DFT results

In the lab, BiSe (Fm-3m) shows a volume of 26.87 Å³/atom (diffraction). According to rev-vdW-DF2, nevskite (BiSe) in P-3m1 has a cell volume per atom of 30.0 Å^3/atom. According to r²SCAN, intermetallic LaCu2Ga5 in Immm, no. 71 has a plasma energy of 4.66 eV, an RMS Fermi velocity of 7.46 ×10⁵ m/s, a resistivity–mean free path product (ρλ) of 18.0 ×10⁻¹⁶ Ω m², a plasma frequency along the direction where it is lowest of 4.05 eV, a maximum plasma frequency of 5.39 eV and a ρλ along the most favorable axis of 14.3 ×10⁻¹⁶ Ω m². At the HSE06 level, the point defect H_i in bismuth tungsten oxide (Bi2W2O9) in Pbcn, no. 60 (remark: further charges may be stable) shows a transition level (+1/−1) above Ev of 3.07 eV and a transition level (+1/−1) below Ec of 0.49 eV. At the r²SCAN level, yttrium iridium phosphide (Y2Ir5P2) in P4/mmm, no. 123 shows a G of 119 GPa, an elastic modulus of 298 GPa, a ν of 0.25, a crystal density of 13.7 g/cm³, a bulk modulus −V(∂P/∂V) of 202 GPa and a universal elastic anisotropy (AU) of 0.06. At the r2SCAN+rVV10 level, Au3NbTe4 in P-43m shows a compression modulus of 34 GPa. According to PBEsol, BeV2O6 in I41/acd has a ΔEf of -2.44 eV per atom. At the PET-MAD-S 1.6 (machine-learned potential) level, rhodium palladium arsenide (RhPdAs) in P4/nmm, no. 129 shows a G_Hill of 32.23 GPa, a Young's modulus (Voigt–Reuss–Hill average) of 90.49 GPa, a C11 of 203.0 GPa, a C12 of 146.7 GPa, a C13 of 107.4 GPa and a C33 of 288.9 GPa. At the r2SCAN with HSE06 band edges level, the point defect S_F in barium aluminum fluoride (Ba3Al2F12) in Pnnm, no. 58 (at (0.04, 0.86, 0), Wyckoff 4g, synthesis conditions most conducive to this defect) (remark: further charges may be stable) shows a defect formation energy E^f for a mid-gap Fermi level of 1.95 eV. According to r2SCAN+SOC, free carriers (electrons) in Sr2Zn2O2TeSe in P3m1, no. 156 has a maximum PF/τ at 300 K of 2.4 ×10¹⁰ W/(m K² s), a maximum PF/τ at 600 K of 7.0 ×10¹⁰ W/(m K² s) and a maximum PF/τ at 900 K of 11 ×10¹⁰ W/(m K² s). According to HSE06, magnesium zinc telluride (Mg2ZnTe3) in Cmc21, no. 36 has a calculated bandgap of 3.03 eV. According to r²SCAN, MgZn4InAlO8 in Pm (temperature: 300, carriers: electrons, doping: 19) has an electron mobility μe at 300 K along the second-highest-mobility axis (AMSET) of 157 cm²/Vs, a polar optical phonon (POP) fraction of intrinsic electron scattering at 300 K of 95 %, a 1/τ_POP (electrons, pure crystal, 300 K) of 39.4 per ps, a μe (n = 10¹⁹ cm⁻³, 300 K, AMSET) of 94 cm²/Vs, an electrical conductivity at an electron concentration of 10¹⁹ cm⁻³ and 300 K (AMSET) of 151 S/cm and a peak n-type thermoelectric power factor S²σ at 300 K along the most favorable axis, from AMSET of 3.3 μW/(cm K²). According to r²SCAN, La6FeGe2S14 in P3, no. 143 has a specific heat at constant volume at 298 K of 0.355 J/g·K. At the r²SCAN level, Mg3Rh2CuIn3 in P-62m shows a ρλ along the worst axis of 14.0 ×10⁻¹⁶ Ω m². At the r²SCAN level, a nearest-neighbor Si_Ga–Si_Ga pair in 3C-gallium phosphide shows a lowest total energy found for defects 5.45 Å apart minus that of the nearest pair in the +2 charge state of -0.14 eV. According to r2SCAN+rVV10, BaTeS3 in Pna21, no. 33 has a ΔEf of -1.08 eV per atom. According to HSE06, Ba2ZrNbO6 in Fm-3m (at 6 GPa) has a calculated bandgap of 0.00 eV. At the LDA level, Cu3AsO2Se2 in C2 (remark: doubtful: it includes the strain energy of another functional's geometry) shows a ΔEf of -0.47 eV per atom. At the r²SCAN level, intermetallic WRh3Ga2 in P4/mmm, no. 123 shows a DOS at the Fermi level (SOC included) of 0.45 per eV per atom. At the PET-MAD-S 1.6 (machine-learned potential) level, Cd2Si2PSbAs2 in C2, no. 5 (uniaxial strain ∥ [010]: +2%, transverse dimensions constant) shows a wavenumber of the lowest-lying optical phonon at the Brillouin zone centre (negative if imaginary) of 50.74 cm^-1. At the r2SCAN+rVV10 level, strontium hafnium phosphide (Sr4HfP4) in P-43n, no. 218 shows a Hf 5d electron count per atom (filled states) of 3.1, a P 3p electron count per atom (filled states) of 4.6 and a DOS-weighted average of E − E_VBM over occupied P 3p states of -1.08 eV. At the r2SCANh level, Mg3Fe13V8O32 in C2/m shows a cell volume per atom of 10.4 Å^3/atom. At the r²SCAN level, AmNi2GeP in I4mm, no. 107 shows a ρλ along the worst axis of 21.3 ×10⁻¹⁶ Ω m². At the PBEsol level, intermetallic Rh2PdZn3 in P4/mmm, no. 123 (at 4 gigapascals) shows a wavenumber of the lowest-lying optical phonon at the Brillouin zone centre (negative if imaginary) of 112.8 cm^-1. At the PBEsol+DMFT level, Co2Pd3 in C2/m shows a largest long-lived d-shell local moment in the paramagnetic state of 1.847 μB and a largest instantaneous d-shell magnetic moment of 1.972 μB.